compound & symmetry & system & expt. & theory & remark & result \\
\hline
Ta3In & Pm-3n & - & - & r2SCAN+rVV10 & - & mean atomic volume 18.4 Å³ per atom \\
GeTa2O7 & P42/mmc, no. 131 & - & - & r2SCAN+rVV10 & - & ΔHf -2.53 eV/atom \\
PdPtCu4 & Cmcm, no. 63 & - & - & r²SCAN & - & ε2 at 0.5 eV excluding the intraband (Drude) term 60; ε2 at 0.75 eV excluding the intraband (Drude) term 49; ε2 at 1 eV excluding the intraband (Drude) term 30; ε2 at 1.25 eV excluding the intraband (Drude) term 27; ε2 at 1.5 eV excluding the intraband (Drude) term 27; ε2 at 2 eV excluding the intraband (Drude) term 19 \\
SrLaIn6 & Pmm2, no. 25 & - & - & r²SCAN & - & ε2 at 0.5 eV excluding the intraband (Drude) term 82; ε2 at 0.75 eV excluding the intraband (Drude) term 50; ε2 at 1 eV excluding the intraband (Drude) term 47; ε2 at 1.25 eV excluding the intraband (Drude) term 42; ε2 at 1.5 eV excluding the intraband (Drude) term 30; ε2 at 2 eV excluding the intraband (Drude) term 24 \\
Sc11Rh4 & Fm-3m & - & - & r²SCAN & - & crystal density 5.03 g/cm³ \\
ZrTi3C4 & Cmmm & - & - & GGA-PBEsol & - & electron-phonon interaction constant lambda 0.212; mean free path of electrons at 300 K 18.21 nm \\
Y8CoCu2 & C2/m, no. 12 & - & - & r²SCAN & - & Y 4d PDOS at EF (states/eV/Y atom) 0.69; Co 3d PDOS at EF (states/eV/Co atom) 0.26; Cu 3d PDOS at EF (states/eV/Cu atom) 0.068 \\
HfFeIrAl & F-43m, no. 216 & - & - & r²SCAN & - & dimensionless Fröhlich coupling strength for electrons 0.168; Eb (electron polaron) 5.6 meV; hole Fröhlich parameter αh 0.124; binding energy E_pol of a hole polaron 4.1 meV; hole effective mass including the polaron correction 0.33 mₑ \\
Pb2SeTe & I41/amd, no. 141 & (100) surface, d_slab = 15.7 Å & bulk PbSe0.5Te0.5 (alloy, Fm-3m): band gap = 0.3 eV (300 K, optical gap) & r²SCAN & - & calculated smallest direct gap 0.868 eV \\
silver(111) on top of magnesium titanate (10−14) & - & - & - & r2SCAN+rVV10 & - & metal–substrate distance 1.98 Å \\
P21/c Pd7Se2(100) on R-3m NaRhO2(0001) & - & - & - & r2SCAN+rVV10 & - & minimum distance across the interface d_min 2.93 Å \\
NbW9 & P-1, no. 2 & (012) surface & - & r²SCAN & - & work function φ 4.77 eV \\
amorphous C61H39 (ρ = 1.654 g/cm³) & - & - & - & r2SCAN+rVV10 & a learned potential made the glass & system pressure 2.6 GPa \\
Ag4InGa & C2/m, no. 12 & - & - & r²SCAN & elastically unstable & elastic constant C46 22.9 GPa \\
BiCuF6 & C2/m, no. 12 & - & - & r2SCAN+rVV10 & - & hole mass 5° off [10−1] 0.64 mₑ; hole mass 13° off [101] 6.7 mₑ; b-axis hole mass mh,b 34 mₑ \\
LaPd9Bi2 & P4/mmm, no. 123 & - & - & r²SCAN & - & Bader partial charge averaged over La sites 1.47 e; Bader partial charge averaged over Pd sites -0.31 e; Bader partial charge averaged over Bi sites 0.66 e \\
Cu2Cr3HfSe8 & R-3m, no. 166 & 600 K & - & r²SCAN & - & third-order anharmonic force in classically sampled thermal configurations as a percent of the harmonic force 28; four-phonon scattering as a percentage of all scattering of heat-carrying phonons 16; coherence contribution to lattice thermal conductivity in percent 9 \\
Ga5Al2As4Sb3 & R3m, no. 160 & biaxial ε∥ = -1%, (10-10) plane & - & r²SCAN & without LO-TO splitting & maximum zone-center phonon frequency (no LO-TO splitting) 379 1/cm \\
Ra2LaTaO6 & C2/m, no. 12 & - & - & r²SCAN & - & E_above_hull 0.0 meV per atom; cohesive energy 6.51 eV/atom; crystal density 8.60 g/cm³; formation energy with SOC -3.317 eV/atom \\
Pd2AgAl & P4/mmm & - & - & r²SCAN & - & K0 147 GPa \\
Ni3Sb4O6F6 & I-43m & - & - & GW (G0W0 from r2SCAN) & - & calculated Eg^dir 3.54 eV; calculated band gap with SOC 3.51 eV; Z factor at the valence band edge 0.69; quasiparticle renormalization factor Z at the CBM 0.82 \\
Mg2MnSbO6 & P1, no. 1 & - & - & r2SCAN+U & - & ΔHf -2.33 eV/atom \\
CaBePu2N4 & Cmcm, no. 63 & - & - & r²SCAN & - & net magnetic moment μ 1.00 Bohr magnetons per atom \\
PtPd6Cu & Fm-3m, no. 225 & - & - & SevenNet-l3i5 (machine-learned potential) & - & ΔHf -0.06 eV/atom \\